First-principles data

Compound & Space group & Case & measured & Functional & Result \\
\hline
NiTeO4 & P2/c & - & - & r2SCAN & computed bandgap energy 1.0 eV \\
Li2GeTeO6 & R3, no. 146 & - & - & r2SCAN & mh* along the heaviest direction 7.60 m0; splitting between the top two valence bands at the VBM 0.14 eV; smallest splitting between the lowest and next conduction bands near the conduction band minimum 3.09 eV; minimum splitting between the top two valence bands near the VBM 0.01 eV; magnitude of the exchange splitting of the conduction band edge 0.00 eV; splitting between the spin-up and spin-down valence band maxima 0.00 eV \\
Fe3Pt2Ga & Cmmm & - & - & r2SCAN+rVV10 & largest principal value of the plasma frequency tensor 5.90 eV; majority-spin plasma frequency squared minus minority-spin plasma frequency squared 12.3 eV² \\
Os3ThC & Pm-3m, no. 221 & - & - & PBEsol & ρ(300 K) for 8 nm × 8 nm wire 38.0 μΩ·cm \\
Na2ReTcN4 & P-6m2 & temperature: 300 & - & Boltzmann equation in PET-MAD (on a structure that the potential relaxed and DFT didn't) & thermal-conductivity-weighted median phonon mean free path at 300 K from the BTE with a machine-learning interatomic potential 77.2 nm \\
IrCoMnSi & I-4m2, no. 119 & - & - & r2SCAN & density 11.09 g/cc; E_hull (compound itself excluded from the hull) 237 meV/atom; crystal binding energy relative to isolated atoms 5.27 eV/atom; D(EF) 0.48 per eV per atom \\
Ba2NBr & C2/m & - & - & GLLB-SC & computed bandgap energy 2.6 eV \\
CrMgRb2F6 & P4/mmm, no. 123 & - & - & HSE06 & formation energy per atom -3.1 eV/atom \\
tantalum(IV) selenide & P63/mmc, no. 194 & isolated sheet, 1 ML & - & PBE+D3(BJ) & energy of cleavage 0.6 J/m^2 \\
Al3GaZn2O8 & R-3m, no. 166 & - & - & r2SCAN & STH binding energy 0.29 eV; self-trapped hole (STH) level above Ev 0.98 eV \\
AsPSe3 & C2/m, no. 12 & - & - & PBE+D3(BJ) & lowest zone-center optical phonon frequency (negative if imaginary) 57.06 cm^-1 \\
GaInN2 & R3m, no. 160 & - & - & MACE-MPA-0 (machine-learned potential) & volume per atom 14 A^3/atom \\
MnAgF3 & I4/mcm, no. 140 & start: r²SCAN & - & spin-polarised G₀W₀@r2SCAN (with PBEsol+U's spin-orbit coupling added) & r2SCAN+G0W0 band gap with SOC 2.98 eV; CBM exchange splitting Δex (G₀W₀/r²SCAN + SOC) 0.00 eV \\
Cu2PdH2 & I4/mmm & - & - & r2SCAN & density of states within about 0.2 eV of the Fermi energy 0.215 states/eV per atom \\
CsScP2O7 & P312 & - & - & r2SCAN & formation energy per atom -2.8 eV/atom \\
lithium borocarbide & P63/mmc, no. 194 & under an applied pressure of 3 GPa & - & PW91 & computed minimum direct band gap 1.378 eV \\
Ca2BN2Cl & R-3m & - & Ca2BN2Cl (Pnma): volume = 16.94 Å³/atom (diffraction) & PBEsol & volume per atom 17 A^3/atom \\
AlCuF5 & Pmmm, no. 47 & - & - & r2SCAN & formation energy per atom -3.0 eV/atom \\
Zn2PtTi & F-43m, no. 216 & - & - & r2SCAN & clean-limit coherence length (r2SCAN) 618 nm; defect-free London length λL with the r2SCAN functional 112 nm; electron–phonon coupling constant times mean square phonon energy in r2SCAN 106 meV²; α²F-weighted log-average phonon energy from r2SCAN 9.3 meV \\
Ta4PTe4 & Pbam & - & - & r2SCAN+rVV10 & volume per atom 26 A^3/atom \\
rubidium lead trifluoride & Pna21, no. 33 & - & - & r2SCAN & volume per atom 20 A^3/atom \\
SrTe2O6 & P3 & - & - & TASK & computed Eg,dir^TASK − Eg,fund^TASK 0.22 eV \\
PbTiO2S & P4/mmm & - & - & r2SCAN & formation energy per atom -2.0 eV/atom \\
TaKSe3 & Cmc21, no. 36 & - & - & HSE06 & net magnetic moment μ 0.0 μB/atom \\